Computed values

When Si5C7 (Pm) is calculated with vdW-DF2, the calculated widest gap near the Fermi level is 1.082 eV and the calculated gap between filled and empty levels is 1.082 eV.

When Ge3Sb2Se2Te4 (#8) is calculated with N12-SX, the calculated widest gap near the Fermi level is 0.251 eV and the calculated gap between filled and empty levels is 0.251 eV.

We ran TASK on ordered Ga0.625Al0.375P0.25As0.75 (#6) and found that its calculated widest gap near the Fermi level is 2.057 eV and its calculated gap between filled and empty levels is 2.057 eV.

We ran HSE06 on substitutional As on the Se site (site 2 of 2) in a sheet of ordered MoS0.5SeTe0.5 (1 of 12 replaced) and found that its calculated widest gap near the Fermi level is 1.580 eV and its calculated gap between filled and empty levels is 0.000 eV.

When substitutional In on the Zn site in Cu2ZnGeTe4 (#82) (1 of 4 replaced) is calculated with HSE06, the calculated widest gap near the Fermi level is 0.325 eV and the calculated gap between filled and empty levels is 0.000 eV.

When Ga2AlPSb2 (#119) is calculated with HSE06, the calculated widest gap near the Fermi level is 1.135 eV and the calculated gap between filled and empty levels is 1.135 eV.

We ran HSE06 on a neutral O vacancy (site 6 of 6) in ordered MgAl1.5Ga0.5O4 (#8) (simulation box of 56 atoms) and found that its calculated widest gap near the Fermi level is 3.549 eV and its calculated gap between filled and empty levels is 3.549 eV.

We ran HSE06 on KInP (#12) and found that its calculated widest gap near the Fermi level is 1.143 eV and its calculated gap between filled and empty levels is 1.143 eV.

When a neutral Li vacancy in ordered RbNa0.5Li0.5Te (#115) (simulation box of 24 atoms) is calculated with HSE06, the calculated widest gap near the Fermi level is 2.679 eV, the calculated gap between filled and empty levels is 0.000 eV, the net spin moment of the cell is 1 μB and the largest spin moment on one atom is 0.161 μB.

When substitutional Ag on the Zn site in wurtzite zinc monosulfide (#186) (1 of 18 replaced) is calculated with HSE06, the calculated widest gap near the Fermi level is 2.747 eV and the largest spin moment on one atom is 0.145 μB. In experiments on undoped ZnS (2H, P63mc), the band gap is 3.91 eV (2 K, gap at Gamma).

When a 2D slab of LiH2N is calculated with HSEsol, the calculated widest gap near the Fermi level is 4.138 eV and the calculated gap between filled and empty levels is 4.138 eV.

We ran DD-PBE0+SOC on neutral Hg on the Cd site (site 1 of 2) in ordered Cd0.8Hg0.2Te (#119) (simulation box of 30 atoms) and found that its calculated widest gap near the Fermi level is 0.553 eV and its calculated gap between filled and empty levels is 0.553 eV. Experiment gives undoped Cd0.8Hg0.2Te (alloy, F-43m) a band gap of 1.05 eV (300 K, optical transmission).

When substitutional Sn on the Nb site in niobyl arsenate (#85) (1 of 4 replaced) is calculated with HSE06, the calculated widest gap near the Fermi level is 2.580 eV, the calculated gap between filled and empty levels is 2.320 eV, the net spin moment of the cell is 1 μB and the largest spin moment on one atom is 0.745 μB.

When a neutral Sn vacancy (site 1 of 5) in Sn7ZnO8 (#38) (simulation box of 32 atoms) is calculated with HSE06+D3(BJ), the calculated widest gap near the Fermi level is 1.279 eV and the calculated gap between filled and empty levels is 0.169 eV.

When N substituting for O (site 1 of 3) in SrAl2O4 (Ama2) (3.12% N) is calculated with HSE06, the calculated widest gap near the Fermi level is 2.591 eV, the calculated gap between filled and empty levels is 2.591 eV, the net spin moment of the cell is 1 μB and the largest spin moment on one atom is 0.622 μB. Measurements on undoped SrAl2O4 (P21) find an optical gap of 6.5 eV (onset of fundamental absorption in VUV spectra).

We ran DD-r²SCANH on neutral P on the In site (next to 2 P and 2 Sb) in In5AlP4Sb2 (#25) (simulation box of 24 atoms) and found that its calculated widest gap near the Fermi level is 0.581 eV, its calculated gap between filled and empty levels is 0.581 eV, its net spin moment of the cell is 0.000 μB and its largest spin moment on one atom is 0.000 μB.

We ran RS-DDH on GaAl5As6 (#115) and found that its calculated widest gap near the Fermi level is 2.051 eV and its calculated gap between filled and empty levels is 2.051 eV.

When ordered Sc0.6In0.2Ga0.2N (#44) is calculated with r²SCAN0, the calculated widest gap near the Fermi level is 3.132 eV and the calculated gap between filled and empty levels is 3.132 eV.

When substitutional As on the Se site in a sheet of GeSSe (doped with 5.56% arsenic) is calculated with HSE06, the calculated widest gap near the Fermi level is 1.282 eV and the calculated gap between filled and empty levels is 0.000 eV.

When substitutional Sn on the Te site in 2H-tungsten(IV) telluride (1 of 16 replaced) is calculated with HSE06 (remark: doubtful: the moment doesn't fit the electron count, so bands are partly filled on this k-mesh), the calculated widest gap near the Fermi level is 0.346 eV, the calculated gap between filled and empty levels is 0.000 eV, the net spin moment of the cell is 0.500 μB and the largest spin moment on one atom is 0.086 μB. In the lab, WTe2 (1T', 6-layer polytype) shows a band gap of 0.06 eV (quantum spin Hall monolayer on bilayer graphene/6H-SiC, ARPES).

When substitutional Cu on the Ag site (site 2 of 4) in Ag4HgGe2S7 (#9) (1 of 8 replaced) is calculated with HSE06, the calculated widest gap near the Fermi level is 1.577 eV and the calculated gap between filled and empty levels is 1.577 eV.

When neutral interstitial Y in Mg3Y2Si3N8 (#6) (simulation box of 32 atoms) is calculated with HSE06 (remark: doubtful), the calculated widest gap near the Fermi level is 1.008 eV.

We ran DSH on substitutional As on the Se site (site 3 of 3) in ordered SiS0.5Se1.5 (#8) (1 of 18 replaced) and found that its calculated widest gap near the Fermi level is 2.680 eV, its calculated gap between filled and empty levels is 2.680 eV, its net spin moment of the cell is 1 μB and its largest spin moment on one atom is 0.399 μB.

We ran HSE06 on Rb4Zn2PbSn (#38) and found that its calculated widest gap near the Fermi level is 0.863 eV and its calculated gap between filled and empty levels is 0.863 eV.